monoclinic ZnInGaTe2Se2 (space group C2) by HSE06 => calculated band gap 1.55 eV
Hg2ZnS3 (space group Cmc21) by DD-r2SCANH with spin-orbit coupling => calculated band gap 1.40 eV
2H-NbSe2 by HSE06+D3(BJ) => calculated band gap 0.00 eV; vs measured: band gap = 0 eV (a metal, no gap)
tetragonal W-Rh-Zn compound W2Rh3Zn (space group P4/mmm) by HSE06 => calculated band gap 0.00 eV
ZnTe (space group F-43m) by WC => calculated band gap 1.10 eV; vs measured: band gap = 2.26 eV
triclinic C24H12Br6 (space group P-1) by vdW-DF-C09 => calculated band gap 1.23 eV
SrSi2 (space group Pnma) by HSE06 => calculated band gap 1.00 eV; vs measured: SrSi2 (P4332): band gap = 0.04 eV (polycrystal, electrical transport)
CeMoO4Cl (space group P21/c) by HSE06 => calculated band gap 2.70 eV
Ba3MgTa2O9 (space group P-3m1) by GW (G₀W₀@r2SCAN) => calculated band gap 5.44 eV
hexagonal KAlPH (space group P6_3mc) by HSE06 => calculated band gap 3.11 eV
trigonal Cu21Mn3Si3O12(PO4)5 (space group P3) by HSE06 => calculated band gap 1.92 eV
orthorhombic NaBa2O (sodium barium oxide) (space group Cmme) by r2SCAN+rVV10 => calculated band gap 0.00 eV